DFT results

## hexagonal ZrNiSn (P63mc, no. 186)
HSE06 results
calculated E_g (with SOC): 0.00 eV
experiment: ZrNiSn (half-Heusler, F-43m): band gap 0.45 eV (single crystal, optical reflectivity with Kramers-Kronig analysis)

## monoclinic K2MoH7 (C2/c, no. 15)
r²SCAN results
electron effective mass: 1.60 mₑ